compound  space group  case  functional  remark  result  lab value
rhombohedral MnCd₃I₈  #166  -  r²SCAN+U+rVV10  -  distance to the convex hull 3 meV/atom; volumetric mass density 5.48 g/cc; formation energy with SOC -0.727 eV per atom  -
tetragonal GaAg₂BO₄  #82  -  r²SCAN  -  Ag RMS displacement per axis at 0 K 0.047 Å; Ga RMS displacement per axis at 0 K 0.038 Å; B RMS displacement per axis at 0 K 0.052 Å; O RMS displacement per axis at 0 K 0.057 Å  -
tetragonal MoPa₂CoO₈  #82  -  r²SCAN+U  -  hole effective mass in the ab plane 8.4 m₀; effective mass of holes in the c direction 4.3 m₀  -
monoclinic NpLi₂K₂O₄  #12  -  HSE06  -  calculated minimum direct energy gap 3.62 eV  -
a-Ge₂₀Si₁₆Sb₇Se₅₇ (at.%)  -  -  r²SCAN+rVV10  a learned potential made the glass  gravimetric density 4.198 g/cc; Young's modulus 20.651 GPa; average number of nearest neighbors per atom 2.773; average bond distance 2.430 Å; formation energy per atom (E_form) -0.248 eV per atom  -
monoclinic SnCuPt₃  #15  -  r²SCAN  -  interband part of Im ε(ω) at a photon energy of 0.5 eV 79; interband part of Im ε(ω) at a photon energy of 0.75 eV 37; interband part of Im ε(ω) at a photon energy of 1 eV 26; interband part of Im ε(ω) at a photon energy of 1.25 eV 22; interband part of Im ε(ω) at a photon energy of 1.5 eV 21; interband part of Im ε(ω) at a photon energy of 2 eV 15  -
monoclinic C₇H₄Cl₂O  #4  -3% (001) biaxial strain  r²SCAN+D4  -  electron effective mass 3.67 m₀  -
trigonal WPtSrO₆  #149  neutral F interstitial (Fᵢ), supercell of 27 atoms  WC  -  M_tot per cell 1 Bohr magnetons; maximum local spin moment 0.333 Bohr magnetons  -
orthorhombic U₂O₅  #55  -  r²SCAN  -  volumetric mass density 8.30 g/cc; E_hull (compound itself excluded from the hull) 32 meV/atom; cohesive energy of the solid 7.08 eV per atom  U2O5 (phase not stated): density 8.33 g/cm³ (X-ray density, X-ray diffraction)
monoclinic SiO₂  #12  -  HSE06  -  calculated minimum direct energy gap 7.65 eV  SiO2 (P42/mnm): optical gap 8.75 eV (single crystal, 290 K, optical absorption threshold)
tetragonal ZnAg₅Sb  #123  -  HSE06  -  ΔH_f 0.07 eV per atom  -
BaPt  P63/mmc  -  HSE06  -  calculated bandgap 0.00 eV  -
Sr2Ga2S5  Pbca  -  r²SCAN  -  bulk modulus divided by modulus of rigidity 1.75; longitudinal elastic wave velocity (v_l) 4.57 km/s; transverse speed of sound 2.60 km/s; average speed of sound 2.89 km/s; Debye temperature 300 K; minimum phonon thermal conductivity 0.66 W/m·K  -
I41md TaP(101) on I41/amd YPO4(100)  -  -  r²SCAN+rVV10 with HSE06 band edges  this method failed a lab check: a barrier's change between two metals on one substrate  electron injection barrier 3.20 eV; hole injection barrier 4.67 eV  -
monoclinic Pd₄Ba₃As₄  #12  -  r²SCAN  -  unscreened intraband plasma energy 2.95 eV; lowest principal unscreened plasma frequency 2.19 eV; first (lowest) plasmon energy 12.14 eV; fraction of incident sunlight absorbed by an opaque specimen 56 %; fraction of daylight transmitted by a 10-nm-thick film 51 %; energy width ΔE of the hyperbolic window 0.00 eV  -
orthorhombic ScAgBaTe₂Se  #63  -  r²SCAN+rVV10  -  electron effective mass 0.65 m₀  -